Formula  Symmetry  Case  Theory  Remark  Result  expt.
SiO2  I-42d, #122  -  r²SCAN  -  E(VB) − E(VB−1) 0.00 eV  -
SrSnN2  I-42d, #122  -  r²SCAN  -  maximum Pockels coefficient r_max 3.32 pm/V; largest EO figure of merit n³r 48.1 pm/V; maximum n³r/ε with ε along the applied field 2.64 pm/V  -
Co2TaGa  Fm-3m, #225  -  r²SCAN  -  unscreened intraband plasma energy 3.27 eV; lowest plasmon energy ħω_pl 17.40 eV; solar absorptance of an opaque sample 53 %; luminous transmittance of a 10 nm thick film 17 %; average interband ε₂ between 800 and 2500 nm 10  -
Ta4BS5  C2/m, #12  -  r²SCAN  -  K_0 93 GPa  -
KCrSnS4  Pm  at 300 K  r²SCAN  -  median mean free path Λ of thermal energy carriers 30 nm; median group velocity of heat-carrying phonons 2.9 km/s; median lifetime of the phonons responsible for heat conduction 9.4 ps  -
ordered Zr0.5Ti0.5O2  P1, #1  -  HSE06  -  calculated band-gap energy 4.41 eV  Zr0.5Ti0.5O2 (alloy, Pbcn): band gap 3.65 eV (diffuse reflectance at room temperature)
AlB2-type TiB2  -  -  SCAN  -  formation energy from the elements -1.10 eV atom⁻¹  formation enthalpy -304.2 kJ/mol (298 K, nitrogen equilibrium measurements)
Na2CrO4  Cmcm, #63  -  r²SCAN  -  average Bader charge of Na 0.90 e; average Bader charge of Cr 2.18 e; average Bader charge of O -0.99 e  -
K3Rh2IrO6  C2/m, #12  -  r²SCAN  -  formation energy from the elements -1.23 eV atom⁻¹  -
double perovskite Ba2YBiO6  -  -  r²SCAN  -  E(VB) − E(VB−1) 0.00 eV  -
Ti2Ir2BiAs  Pm, #6  excess electron self-trapped as a small polaron  r²SCAN  no self-trapped carrier was found  energy gain upon self-trapping 0.00 eV  -
ordered ZnSe0.5S0.5  R3m, #160  S_{i} center  r2SCAN with HSE06 band edges  -  no. of unpaired e⁻ (charge +1) 1; no. of unpaired e⁻ (charge 0) 0.00  -
BaCu2O3  Cmmm, #65  at 600 K  r²SCAN  -  lattice contribution to the thermal conductivity along a within one grain of size 100 nm 3.5 W/m·K; phonon thermal conductivity in the b direction inside one 100 nm grain 2.7 W/m·K; κ_L ∥ c (within one 100 nm grain) 1.3 W/m·K  -
SrSiN2  I-42d  -  HSE06+BSE  -  E_b^exc of the direct-exciton ground state 0.400 eV; first bright exciton energy E_X 4.421 eV; index of refraction n at a wavelength of 589 nm accounting for electron-hole attraction 2.357  -
Rb2ZnNp2S6  C2/m  -  r2SCAN+rVV10  -  m_e* 8.90 mₑ  -
Ba2In2Bi2P  C2/m  -  r2SCAN+rVV10  -  unscreened intraband plasma energy 4.55 eV; smallest eigenvalue of the unscreened plasma frequency tensor 1.03 eV; lowest plasmon energy ħω_pl 10.48 eV; solar absorptance of an opaque sample 43 %; bandwidth of hyperbolic dispersion 1.30 eV  -